Calculated properties

According to PET-OMAD-S (machine-learned potential), Pd2Cd3 [P-3m1] has a bulk modulus B0 of 100 GPa.
Experiment gives AlAs (F-43m) a bulk modulus of 77 GPa (zincblende). At the PET-OMAD-S (machine-learned potential) level, cubic AlAs shows a bulk modulus B0 of 67 GPa.
At the r²SCAN level, GaGd [Cmcm] shows a bulk modulus B0 of 67 GPa.
When CuGaO2 (delafossite, R-3m) at ambient pressure is measured, the bulk modulus is 202 GPa (powder). According to GGA-PBEsol, delafossite CuGaO2 [R-3m] (at 20 GPa) has a bulk modulus B0 of 250 GPa.
At the GGA-PBEsol level, Be4Te3Se [P-43m] shows a bulk modulus B0 of 64 GPa.
At the GGA-PBEsol level, Al6NbTa [Cmmm] shows a bulk modulus B0 of 137 GPa.
According to PET-OMat-S (machine-learned potential), Al3AgPtCo [P4mm] has a bulk modulus B0 of 133 GPa.
At the GGA-PBEsol level, TiHfSi4 [F222] shows a bulk modulus B0 of 148 GPa.
At the GGA-PBEsol level, ZnSiN2 [R-3m] (-1.5% [1-100] uniaxial strain) shows a bulk modulus B0 of 262 GPa.
As measured, ZnAu (Pm-3m) has a bulk modulus of 138.4 GPa (single crystal, from measured elastic constants). According to PET-OMAD-S (machine-learned potential), β′-ZnAu has a bulk modulus B0 of 130 GPa.
At the r²SCAN level, MgRhSi [Pnma] shows a bulk modulus B0 of 138 GPa.
According to r²SCAN+rVV10, BeSc3B4C [P-6] has a bulk modulus B0 of 183 GPa.
Experimentally, LiBr (Fm-3m) at ambient pressure has a bulk modulus of 24.3 GPa (isothermal, static compression). At the PET-OMAD-S (machine-learned potential) level, rock-salt LiBr (pressurized to 10 GPa) shows a bulk modulus B0 of 77 GPa.
At the GGA-PBEsol level, ZnMgSe2 [P-4m2] shows a bulk modulus B0 of 56 GPa.
Experimentally, TaP (I41md) has a bulk modulus of 225 GPa (synchrotron XRD in a diamond anvil cell). According to PET-OMAD-S (machine-learned potential), TaP [I41md] has a bulk modulus B0 of 202 GPa.
When TiN (Fm-3m) is measured, the bulk modulus is 318 GPa (rock-salt). At the GGA-PBE level, rock-salt TiN shows a bulk modulus B0 of 279 GPa.
According to r²SCAN, TiVGe [I4/mmm] has a bulk modulus B0 of 160 GPa.
According to SevenNet-l3i5+D3(BJ) (machine-learned potential), PtHf3S8 [P2/m] has a bulk modulus B0 of 47 GPa.
In experiments on CaTe (Fm-3m), the bulk modulus is 42 GPa (NaCl type, mean cation polyhedral modulus, equals crystal's by symmetry). According to GGA-PBEsol, rock-salt CaTe has a bulk modulus B0 of 41 GPa.
At the PET-OMAD-S (machine-learned potential) level, NiAs-type ScTe shows a bulk modulus B0 of 63 GPa.
According to r²SCAN, Ta4EuC2N3 [P63mc] has a bulk modulus B0 of 279 GPa.
At the GGA-PBEsol level, SnCuAg [R3m] shows a bulk modulus B0 of 90 GPa.
At the GGA-PBEsol level, WMoC [Pmn21] shows a bulk modulus B0 of 335 GPa.
At the r²SCAN level, PbPt2Gd [P63/mmc] shows a bulk modulus B0 of 120 GPa.